First-principles data

r2SCAN meta-GGA run on Fe2 Zr5 (space group C2/c) finished: Zr-4d N(EF) per eV per Zr atom = 0.91, Fe-3d N(EF) per eV per Fe atom = 0.78
HISS run on titania(B), +1.5% shear, axes [001] and [010] finished: calculated direct band gap = 5.368 eV [measured: unstrained TiO2 (anatase, I41/amd): smallest direct gap = 3.98 eV (experiment quoted from earlier work)]
r2SCAN+rVV10 run on Br12 K3 Rb1 Zn4 (space group R32) finished: modulus of the potassium nuclear quadrupole coupling e²Qq/h = 0.482 MHz, K NQR frequency ν_NQR (highest line) = 0.265 MHz
r2SCAN+rVV10 run on Ba8 Pt1 Rh2 (space group C2/m) finished: Ba-5d N(EF) per eV per Ba atom = 0.63, Rh-4d N(EF) per eV per Rh atom = 0.15, Pt-5d N(EF) per eV per Pt atom = 0.095
an independent-particle absorption spectrum (r2SCAN, shifted to HSE06's gap) run on Li5AsS4Br2 (space group Amm2) finished: calculated optical absorption edge minus bandgap = 0.33 eV, birefringence Δn at 589 nm = 0.070, n(589 nm) = 2.10
rev-vdW-DF2 run on nitrogen (N) (space group C2/c), +1% [001] uniaxial strain finished: unit-cell parameter c = 7.055 Å, theoretical density = 1.097 g/cc, mean nearest-neighbour distance = 1.108 Å, shortest N–neighbor distance in the first coordination shell = 1.108 Å, largest N–ligand distance in the first coordination shell = 1.108 Å, ⟨ε⊥⟩ = -0.315 % [measured: unstrained N (solid): density = 1035 kg/m³ (4.35 K)]
r2SCAN meta-GGA run on Cu2AuZn (space group P4/mmm) finished: enthalpy of formation = -0.12 eV per atom
r2SCAN meta-GGA run on Ga1 Na3 O8 P2 (space group C2/m), cell parameters taken from Na3InP2O8 finished: lowest zone-center optical phonon frequency (negative if imaginary) = 78.40 cm-1, average high-frequency dielectric constant = 2.615, long-wavelength refractive index n∞ averaged over polarisation directions = 1.617
r2SCAN+rVV10 run on Bi3 Ni1(3 0 1) (space group Im-3), non-spin-polarized finished: specific surface energy = 0.74 J m⁻²
r2SCAN meta-GGA run on Ni4 Sc3 (space group R-3) finished: imaginary part of the dielectric constant due to interband transitions at 0.5 eV = 102, imaginary part of the dielectric constant due to interband transitions at 0.75 eV = 67, imaginary part of the dielectric constant due to interband transitions at 1 eV = 35, imaginary part of the dielectric constant due to interband transitions at 1.25 eV = 28, imaginary part of the dielectric constant due to interband transitions at 1.5 eV = 24, imaginary part of the dielectric constant due to interband transitions at 2 eV = 18
r2SCAN+SOC run on Co3 Ge1 Ti2 (space group P63/mmc) finished: density of states within about 0.4 eV of the Fermi energy = 1.041 states/eV per atom
HSE06 hybrid DFT run on In2AsAl2P5 (space group I-4m2) finished: density of states within about 0.2 eV of the Fermi energy = 0.077 states/eV per atom
r2SCAN's bands fitted to HSE06's (with spin-orbit coupling) run on Ca1 Pb3 Te4 (space group Pm-3m), temperature: 600, bands: hse06, carriers: holes, doping: 19 finished: HSE06+SOC band gap of the bands used = 0.24 eV
v2-sregTM run on S1 Sb4 Sc5(1 0 0) (space group I4/mmm), film 8.1 angstroms in thickness finished: work function φ = 4.01 eV
HSE06 hybrid DFT run on C1 Ge1 Si6 (space group P3m1) finished: lowest zone-center optical phonon frequency (negative if imaginary) = 69.66 cm-1
HSE06 hybrid DFT run on niobium phosphide (NbP) (space group R3m) finished: density of states within about 0.2 eV of the Fermi energy = 0.478 states/eV per atom, mean carrier speed at the Fermi energy = 4.508 10⁵ m/s
r2SCAN meta-GGA run on Cu4 Sn1 Y1 (space group F-43m) finished: electric field gradient Vzz at Y = 0.00 ×10²¹ V/m², electric field gradient Vzz at Cu = -5.42 ×10²¹ V/m², copper electric field gradient (EFG) asymmetry parameter = 0.00, modulus of the copper nuclear quadrupole coupling e²Qq/h = 28.8 MHz, Cu NQR frequency ν_NQR (highest line) = 14.4 MHz, electric field gradient Vzz at Sn = 0.00 ×10²¹ V/m²
r2SCAN meta-GGA run on Al3 Cu2 Fe2 (space group Cmmm) finished: average volume of iron atoms by Bader partitioning = 15.2 Å³, average volume of copper atoms by Bader partitioning = 15.5 Å³, average volume of aluminum atoms by Bader partitioning = 9.4 Å³
r2SCAN meta-GGA run on calcium bismuth tantalate (CaBi2Ta2O9) (space group Cmc21), (1 1 0)-oriented surface finished: specific surface energy = 1.09 J m⁻²
PBEsol+SOC run on AgCuAsO4 (space group I-4) finished: largest atomic spin magnetic moment = 0.522 Bohr magnetons, largest single-atom μ_orb (magnitude) = 0.110 Bohr magnetons
r2SCAN + SOC run on Ca1 Sn1 Sr1 (space group Pnma), valence-band holes (remark: The undoped crystal's own electrons and holes change the coefficient by 10 μV/K or more up to 10¹⁸ per cm³ at 600 K and up to 10¹⁹ at 900 K, and the second set's often at heavier doping and lower temperature too. Those values, of which some even have their sign reversed, hang on the gap, and on giving electrons and holes the same relaxation time. r2SCAN usually makes a gap too narrow. HSE06 gives these bands a gap of 0.64 eV) finished: Seebeck coefficient at 300 K and a carrier concentration of 1e+18 cm⁻³ = 480 μV/K, Seebeck coefficient at 300 K and a carrier concentration of 1e+19 cm⁻³ = 285 μV/K, Seebeck coefficient at 300 K and a carrier concentration of 1e+20 cm⁻³ = 117 μV/K, Seebeck coefficient at 300 K and a carrier concentration of 1e+21 cm⁻³ = 39 μV/K
r2SCAN meta-GGA run on Ir2 Mg2 Ru1 Sc5 (space group P4/mbm) finished: wavelength of the dip in reflectivity = 420 nm, reflectance R(λ_dip) = 47 %
r2SCAN meta-GGA run on Al1 Ba2 Ga1 Pt6 (space group R-3m) finished: absorption cross section per particle volume (C_abs/V) for a small sphere immersed in water, 400 to 700 nm = 15 μm²/μm³, absorption cross section per particle volume (C_abs/V) for a small sphere immersed in water, 700 to 1350 nm = 4.6 μm²/μm³
r2SCAN meta-GGA run on Be1 K2 O2 (space group P21/c) finished: volume = 15.9 Å^3/atom